Simulation summary

Ba$_{2}$IrN in I-42d, tetragonal was studied in r²SCAN+rVV10, where its interband ε2 (3 eV) equals 4.9 and its interband ε2 (5 eV) equals 3.4. Within mTASK, NaBaSrO6At in F-43m is found to have a mean electron mass of 0.65 electron masses. Within r²SCAN+rVV10 with HSE06 band edges, Cd(0001)/anatase-type TiO$_{2}$(001) is found to have an electron barrier of 0.06 eV. Li$_{4}$RhO$_{4}$ in P-1, triclinic was studied in r2SCAN meta-GGA, where its mean electron mass equals 2.20 electron masses. Within DFT (PBEsol), Ac$_{2}$SeSBr$_{2}$ in P-4m2, tetragonal is found to have a lowest optical phonon at the zone centre (negative if imaginary) of 54.06 cm⁻¹, a mean electronic relative permittivity of 5.215, a long-wavelength refractive index (mean over directions) of 2.284 and a birefringence (extraordinary less ordinary index) of -0.112. The Mössbauer signal from 189Os nuclei in CrCo$_{2}$Os in Cmcm, orthorhombic was studied in r2SCAN meta-GGA, where its isomer shift against a source of ¹⁸⁹Ir (Os) equals -1.30 mm/s. A C substitutional on O in AgNb$_{3}$O$_{8}$ in Ibam, orthorhombic (site 8j at 0.01 0.17 0) was studied in HSE06 hybrid DFT (remark: further charges may be stable), where its transition level above valence band (+4/+2) equals 2.22 eV, its transition level below conduction band (+4/+2) equals 0.82 eV, its transition level above valence band (+2/-2) equals 2.26 eV and its transition level below conduction band (+2/-2) equals 0.78 eV. the (20-1) Cu$_{2}$CdIn$_{2}$Se$_{5}$ surface in Cm, monoclinic was studied in r2SCAN meta-GGA, where its surface energy equals 0.47 J/m². Within r2SCAN meta-GGA, Sc5Au6Al in Immm is found to have an absorption of a small sphere in water (400 to 700 nm) of 23 μm²/μm³ and an absorption of a small sphere in water (700 to 1350 nm) of 7.1 μm²/μm³. Within r2SCAN meta-GGA, CaAu$_{4}$Sn$_{5}$ in Immm, orthorhombic is found to have a colour CIELAB (L*) of 83, a colour CIELAB (a*) of -1, a colour CIELAB (b*) of 8 and a colour CIELAB (C*) of 8. K₂BaUSe₄ in P2/m was studied in r²SCAN+rVV10, where its electron density of states mass equals 2.7 m_e, its effective density of conduction states at 300 K equals 1.1e+20 per cm³, its distance to the next conduction band of its spin equals 0.21 eV, its distance to the conduction bottom of the other spin equals 0.98 eV, its hole mass equals 2.1 m_e and its hole density of states mass equals 2.5 m_e. Au2CuGa in Amm2 was studied in r2SCAN meta-GGA, where its resistivity times mean free path along worst axis equals 10.3 ×10⁻¹⁶ Ω m². VMo$_{2}$CoP$_{4}$ in P-3m1, trigonal was studied in r2SCAN meta-GGA, where its bulk modulus equals 186 GPa. Cs$_{3}$CdMn$_{2}$Cl$_{9}$ in P-3m1, trigonal was studied in r²SCAN+U+rVV10, where its mean electron mass equals 0.38 electron masses. Within r²SCAN+U, Mg5Ni3O8 in R-3m is found to have a volume of 9.2 Å³ per atom. Measurements on FePt3 (Pm-3m) find a volume of 14.42 Å³/atom (diffraction). Within r2SCAN meta-GGA, FePt$_{3}$ in Cmmm, orthorhombic is found to have a volume of 14.7 Å³ per atom.